Calculated properties

- hexagonal La2O3 [P-3m1], Ge on La's site next to interstitial H: r2SCAN meta-GGA metastable double donor level (2+/+) above E_v 3.07 eV
- trigonal BaMnWO6 [P312], uniaxial strain ∥ [11-20]: -2%: r2SCAN meta-GGA lowest Γ-point phonon frequency excluding acoustic modes (imaginary reported as negative) 67.68 1/cm
- monoclinic La2Ni2GaAl [Pm]: r2SCAN meta-GGA per-atom electron population of the occupied Ga(4s) states 1.2, centre of gravity of the occupied Ga 4s states with respect to the Fermi energy -6.29 eV, per-atom electron population of the occupied Ga(4p) states 2.2, centre of gravity of the occupied Ga 4p states with respect to the Fermi energy -2.43 eV, per-atom electron population of the occupied Al(3p) states 2.2, centre of gravity of the occupied Al 3p states with respect to the Fermi energy -2.52 eV
- MoPt3 [I4/mmm], (100) surface, 3.9 Å film: r2SCAN meta-GGA surface formation energy 2.34 J/m²
- trigonal Ca4Ta2O9 [P-3c1]: G0W0 with spin-orbit coupling calculated E_g 6.99 eV
- orthorhombic cerium disulfide [Pnma], temp. 300 K: r2SCAN meta-GGA median mean free path Λ of thermal energy carriers 23 nm, median speed of heat-carrying phonons 2.5 km s⁻¹, median phonon lifetime (heat-carrying modes) 8.7 ps
- triclinic CuUF6 [P-1]: r²SCAN+U distance to the convex hull 61 meV atom⁻¹, density ρ 5.69 g/cm3
- tetragonal lithium phosphate [I-42m]: PET-OMat-S (machine-learned potential) K_0 73 GPa
- tetragonal Zr2Ni2Ag [P4/mbm]: r2SCAN meta-GGA K_0 143 GPa
- Ni3Se2 (10-11) on Ba2PCl (10-14): r²SCAN+rVV10 (remark: this method failed a lab check: work of separation) interface separation energy 1.01 J/m²
- tetragonal KLiCdTe2 [I-4m2]: PET-OMAD-S (machine-learned potential) K_0 20 GPa
- hexagonal YMgTl [P-62m], conduction electrons: HSE06+SOC S (900 K, doping 1e+18 cm⁻³) -31 μV/K, S (900 K, doping 1e+19 cm⁻³) -32 μV/K, S (900 K, doping 1e+20 cm⁻³) -41 μV/K, S (900 K, doping 1e+21 cm⁻³) -67 μV/K
- orthorhombic CaY2S4 [Pnma], magnesium substituting for yttrium, 4c position, (x, y, z) = (0.39, 0.25, 0.92), growth chemical potentials minimizing the defect's E_form: r²SCAN with HSE06 band edges (remark: further charges may be stable) defect formation energy of the +1 charge state for E_F at the valence band edge 1.54 eV, defect formation energy of the 0 charge state for E_F at the valence band edge 1.46 eV, defect formation energy of the -1 charge state for E_F at the valence band edge 1.79 eV
- triclinic Li8NbO6 [P-1]: r²SCAN and HSE06 frequency of the highest polar LO mode 801 1/cm
- monoclinic Cu2CdSiS3Se [Cm], (010)-oriented surface, t_film = 11.6 Å: HISS (remark: doubtful: it includes the strain energy of another functional's geometry) surface formation energy 0.56 J/m²
- HfZrRh2Sb2 [R3m]: r²SCAN+SOC spin-orbit splitting energy Δ_0 of the valence band 0.11 eV, valence-band spin splitting Δ_v 7 meV, spin-splitting energy ΔE (CB) 3 meV, coefficient α of the linear-in-k spin splitting in the conduction band 0.13 eV Å
- tetragonal La2CoInBi [P4/mmm]: r²SCAN+rVV10 (remark: metallic, and in good metals electrons carry most of the heat) Pugh's ratio B/G 2.07, longitudinal elastic wave velocity (v_l) 3.60 km s⁻¹, transverse acoustic velocity 1.95 km s⁻¹, average acoustic velocity 2.18 km s⁻¹, T_Debye 216 K, amorphous limit of the lattice thermal conductivity 0.46 W/mK
- monoclinic SrCu(OH)4·H2O [P2/c], (100)-oriented surface, outermost layer H, subsurface O and H, from the bulk band edges: HSE06 hybrid DFT E_vac − E_VBM 5.28 eV
- rhombohedral Mg7S2Se3Te2 [R3m], -1% biaxial strain parallel to (0001): DFT (PBEsol) lattice constant a 4.189 Å, c-axis length 73.57 Å, density ρ 3.236 g/cm3, mean distance to the closest neighbouring atom 2.544 Å, min. Mg–1NN distance 2.442 Å, maximum first-shell bond length around magnesium 2.774 Å
- BaGaAl [P4/nmm]: r2SCAN meta-GGA Im ε_inter at ħω = 0.5 eV 15, Im ε_inter at ħω = 0.75 eV 14, Im ε_inter at ħω = 1 eV 19, Im ε_inter at ħω = 1.25 eV 22, Im ε_inter at ħω = 1.5 eV 25, Im ε_inter at ħω = 2 eV 26
- trigonal MgPtTeO6 [P-31c], temp. 600 K: r2SCAN meta-GGA frequency ω at which the normalized cumulative κ_L reaches 50% 97 1/cm, frequency ω at which the normalized cumulative κ_L reaches 90% 174 1/cm
- tetragonal AgAlSiS4 [I-4], temp. 300 K: r2SCAN meta-GGA κ_L along a in a single 100 nm grain 1.4 W/mK, b-axis lattice thermal conductivity of a single 100 nm grain 1.4 W/mK, κ_L along c in a single 100 nm grain 1.6 W/mK
- monoclinic Nb2TiC3 [C2/m]: r2SCAN meta-GGA lattice constant a 5.431 Å, b 9.407 Å, c-axis length 5.429 Å, density ρ 6.851 g/cm3, mean distance to the closest neighbouring atom 2.200 Å, cell angle beta (conventional cell) 109.5 °
- cubic NbCoNiAl [F-43m], 6 GPa: SevenNet-l3i5 (machine-learned potential) mean atomic volume 12.9 Å³/atom
- monoclinic Al6C3TeS2 [C2]: r2SCAN meta-GGA mean nearest-neighbour (NN) distance of sulfur for a coordination number of 4 2.391 Å, mean nearest-neighbour (NN) distance of tellurium for a coordination number of 4 2.562 Å
- CaTi2O4-type iron chromite: HSE06 hybrid DFT calculated E_g 2.41 eV [experiment: FeCr2O4 (Fddd): band gap 2.5 eV (single crystal, 10 K, optical conductivity onset from reflectivity)]
- monoclinic TaPdAu4 [C2/m]: r2SCAN meta-GGA Ta 5d projected DOS at the Fermi level (states/eV per Ta atom) 1.34, Pd 4d projected DOS at the Fermi level (states/eV per Pd atom) 0.48, Au 5d projected DOS at the Fermi level (states/eV per Au atom) 0.12
- monoclinic LuMnF7 [P2_1/m]: r²SCAN+U shifted to the HSE06 gap long-wavelength refractive index 1.62, high-frequency dielectric constant 2.62, refractive index at 589 nm 1.64, Δn (long-wavelength limit) 0.038, birefringence value (Δn) at λ = 589 nm 0.041, Abbe value 35
- Ag2CO3 [P21/m], at 4 GPa: r2SCAN meta-GGA θ_D from elastic constants 269.1 K
- Hf2IrSi2 [C2/m], Al substituting for Si, 1 in 12: r2SCAN meta-GGA density of states within about 0.4 eV of the Fermi energy 0.319 states/eV per atom
- monoclinic CuMnBiSe3 [P2_1/m], (010)-oriented surface, t_film = 7.8 Å: DFT (PBEsol) (remark: not the ground state) net magnetization 0.83 Bohr magnetons per atom
- trigonal RbTlCaBr6 [P-31c]: r²SCAN+rVV10 average electron effective mass 1.30 m₀